{"formula": "wurtzite-derived Mg2SbN3", "sg": "Cmc21", "case": "interstitial N, in equilibrium with the phases into which the crystal would decompose", "xc": "r2SCAN with HSE06 band edges", "remark": "further charges may be stable", "ΔHf (EF = E_VBM + Eg/2) [eV]": 3.39}
{"formula": "orthorhombic Ga3 Sr3 Zn2", "sg": "No. 63", "xc": "r2SCAN", "V/N [Å3/atom]": 25}
{"formula": "triclinic Cr1 Se6 V3", "sg": "No. 2", "case": "(03-1) slab, Cr1 Se6 V3 termination above Cr1 Se6 V3", "xc": "r2SCAN", "outward displacement of the outermost Cr atoms relative to the slab centre [Å]": -0.27}
{"formula": "antifluorite K2Se", "sg": "Fm-3m", "measured": "volume = 37.69 Å³/atom (diffraction)", "xc": "r2SCAN", "V/N [Å3/atom]": 38}